As measured, SnO2 (P42/mnm) has a volume of 11.91 Å³/atom (diffraction). fluorite-type tin dioxide was studied in DFT-r2SCAN, where its volume equals 10.8 Å³ per atom.
the SiTe₂(0001) (P3̄m1)/CaCO₃(0001) (R3̄c) interface was studied in r2SCAN+rVV10, where its shortest distance across equals 3.00 Å and its interface dipole equals 0.148 eV.
Within DFT-PBEsol, delafossite ScCuO₂ (space group R3̄m, No. 166) is found to have an elastic constant C33 of 392.1 GPa, an elastic constant C44 of 18.54 GPa, a Poisson's ratio (Hill average) of 0.359, a longitudinal speed of sound in a polycrystal of 6.731 km/s, a transverse speed of sound in a polycrystal of 3.153 km/s and an elastic Debye temperature of 454.1 K.
Within DFT-PBEsol, CuHg2GaSeS3 (space group P1) is found to have a shear modulus (Hill average) of 23.16 GPa, a Young's modulus (Hill average) of 62.42 GPa, a highest zone-centre vibration of the computed cell of 332.1 cm⁻¹, an energy of mixing from CuHg2GaSe4 and CuHg2GaS4 in the I-4 structure of 2.453 meV/atom, a Poisson's ratio (Hill average) of 0.348 and a longitudinal speed of sound in a polycrystal of 3.876 km/s.